First-principles data

We ran r2SCAN+rVV10 on gold indium selenide (AuIn2Se) (Cmc21) and found that its R at λ = 450 nm is 53 %, its R at λ = 550 nm is 50 %, its R at λ = 633 nm is 49 % and its R at λ = 650 nm is 49 %.

We ran PBEsol on intermetallic NbIrCo2 (P4/mmm) ((110)-plane biaxial strain: +1.6%, cell clamped out of plane) and found that its lowest zone-centre optic mode frequency (negative when imaginary) is 139.0 cm^-1, its electron-phonon coupling constant λ is 0.248 and its electron MFP at room temperature is 9.017 nm.

When the interface between a-Sc2Zr2O7 and 4H-SiC is calculated with r2SCAN (remark: a learned potential made the glass), the density of the insulating layer is 4.50 g/cm³ and the insulator ε_∞ is 4.32.

We ran r2SCAN on Ba2Pt4Ge3Bi (P-4m2) and found that its ρλ product along the least favorable axis is 48.6 ×10⁻¹⁶ Ω m².

When silver nickel tin fluoride (Ag2NiSnF8) (P2/m) is calculated with r2SCAN+U, the Ag 4d orbital occupancy per atom is 9.9, the barycentre of the filled part of the Ag 4d band referenced to the valence band edge E_v is -0.87 eV, the Ni 3d orbital occupancy per atom is 8.1, the barycentre of the filled part of the Ni 3d band referenced to the valence band edge E_v is -3.20 eV, the Sn 5s orbital occupancy per atom is 0.5 and the barycentre of the filled part of the Sn 5s band referenced to the valence band edge E_v is -8.55 eV.

When Hf2Zn3Si (Fmmm) is calculated with HISS, the volume is 16.2 Å^3/atom.

We ran r2SCAN on barium orthothiophosphate (P-3m1) and found that its ρ_calc is 3.60 g/cm³, its E_hull (compound itself excluded from the hull) is 7 meV atom⁻¹ and its cohesive energy per atom is 4.30 eV per atom.

We ran MACE-MPA-0 (machine-learned potential) on intermetallic Li5AgCu4 (Cmmm) (uniaxial strain ∥ [100]: -2.25%, transverse dimensions constant) and found that its lowest zone-centre optic mode frequency (negative when imaginary) is 62.61 cm^-1.

We ran r2SCAN on L12 Fe3Ga and found that its volume is 12.1 Å^3/atom. As measured, Fe3Ga (Pm-3m) has a volume of 12.45 Å³/atom (diffraction).

We ran r2SCAN+D3(BJ) on rhombohedral potassium niobate ((11-20) plane strained biaxially by +2%) and found that its energy difference ΔE with respect to the unstrained lattice is 7.806 meV atom⁻¹ and its mean biaxial stress (tension positive) is 4.653 GPa.

When Sc on Hf's site next to Sr on Hf's site in HfZrO4 (Pc) (an ordered alloy) is calculated with HSE06 (remark: the host may rearrange around Sc_Hf–Sr_Hf(+1); another spin is within 0.1 eV), the total magnetization for charge state q = +1 is 0 Bohr magnetons.

We ran HSE06 on indium rhodium bromide (InRhBr6) (C2) and found that its calculated energy gap is 2.87 eV.

When plutonium zinc phosphide (PuZn2P2) (P-3m1) is calculated with r2SCAN, the magnetic moment per atom is 1.19 Bohr magnetons per atom.

We ran vdW-DF-cx on L10 iron platinum (P4/mmm) (remark: in its own antiferromagnetic order) and found that its magnetic moment per atom is 0.00 Bohr magnetons per atom. Experimentally, FePt (P4/mmm) has a net moment of 1.7 μB/atom.

We ran r2SCAN on magnesium iridium phosphide (Mg3Ir2P2) (Cmcm) and found that its N_5d(E_F) of Ir in states/(eV·Ir atom) is 0.34 and its N_3p(E_F) of P in states/(eV·P atom) is 0.24.

When lithium trihydrogen selenite (Pc) is calculated with r2SCAN, the heat of formation is -1.10 eV per atom. Experimentally, it has a formation enthalpy of -1371.7 kJ/mol (single crystal, 298.15 K, solution calorimetry).

When SrPd2SbAs (P4/nmm) is calculated with r2SCAN, the As 4s orbital occupancy per atom is 1.8, the centre of gravity of the occupied As 4s states with respect to the Fermi energy is -11.00 eV, the As 4p orbital occupancy per atom is 3.8 and the centre of gravity of the occupied As 4p states with respect to the Fermi energy is -3.37 eV.

We ran PBEsol on intermetallic V4CuNi3 (Fmm2) ((001) plane strained biaxially by +1.5%) and found that its calculated energy gap is 0.00 eV.

When GaSb (110) on top of SrAs (10-10) is calculated with r2SCAN+rVV10 with HSE06 band edges, the valence band offset ΔE_v (positive if lower in SrAs) is 0.686 eV and the conduction band offset ΔE_c (positive if lower in SrAs) is 0.729 eV.

When iron zinc indium nitride (FeZn2InN) (P4/mmm) is calculated with r2SCAN (remark: not the ground state; doubtful: the cell isn't fully relaxed), the magnetic moment per atom is 0.63 Bohr magnetons per atom.

When Ni5Ga (Cmmm) is calculated with r2SCAN, the bulk modulus is 206 GPa.

When strontium nickel copper antimonide (Sr2NiCuSb2) (P-6m2) ((0001) plane strained biaxially by +2.4%) is calculated with LDA, the electronic density of states near the Fermi level (within about 0.2 eV) is 0.703 states/eV per atom, the energy difference ΔE with respect to the unstrained lattice is 13.53 meV atom⁻¹ and the mean biaxial stress (tension positive) is 3.723 GPa.

When Fm-3m ZrO2(111) on P63/mmc WS2(0001) is calculated with r2SCAN+rVV10, the work per unit area to separate the interface into two free surfaces is 0.36 J m-2, the shortest interatomic distance across the interface is 3.06 angstrom and the dipole-induced potential shift at the interface is 0.07 eV.

When CdAlPS (R3m) is calculated with r2SCAN, the bulk modulus is 76 GPa.

We ran PET-OMat-S (machine-learned potential) on intermetallic BaAu2 (P6/mmm) and found that its heat of formation is -0.76 eV per atom.

When NiRh4Zn2Sn (P4/mmm) is calculated with r2SCAN, the magnetic moment per atom is 0.29 Bohr magnetons per atom.

We ran HSE06+D3 on C14H14Cl2N2OZn (P-1) and found that its calculated energy gap is 2.83 eV.

We ran r2SCAN on intermetallic TiCr2Pt9 (P4/mmm) and found that its shear modulus μ is 98.6 GPa, its Young modulus is 260 GPa, its Poisson's coefficient ν is 0.32, its ρ_calc is 17.7 g/cm³, its incompressibility K is 243 GPa and its universal anisotropy is 0.16.

When ZnInGaTe2Se2 (C2) is calculated with r2SCAN+rVV10, the electric field gradient (EFG) V_zz at zinc nuclei is 0.84 ×10²¹ V/m², the asymmetry parameter of the electric field gradient at Zn is 0.38, the Zn quadrupolar coupling constant C_Q (absolute value) is 2.47 MHz, the highest ν_NQR(Zn) is 0.721 MHz, the electric field gradient (EFG) V_zz at indium nuclei is -2.55 ×10²¹ V/m² and the asymmetry parameter of the electric field gradient at In is 0.33.

We ran r2SCAN on intermetallic La7Ru2Ga2 (Imm2) and found that its optical absorption per unit volume of a small spherical particle in water between 400 and 700 nm is 14 μm²/μm³ and its optical absorption per unit volume of a small spherical particle in water between 700 and 1350 nm is 4.2 μm²/μm³.

When KSbF4 (Pmmn) is calculated with r2SCAN, the bulk-to-shear modulus ratio is 1.62, the longitudinal wave velocity is 3.17 km s⁻¹, the transverse acoustic velocity is 1.85 km s⁻¹, the average sound velocity is 2.05 km s⁻¹, the T_Debye is 234 K and the κ_ph,min is 0.56 W/(m·K).

We ran r2SCAN on La5Pt2O12 (C2/m) and found that its bulk modulus is 137 GPa.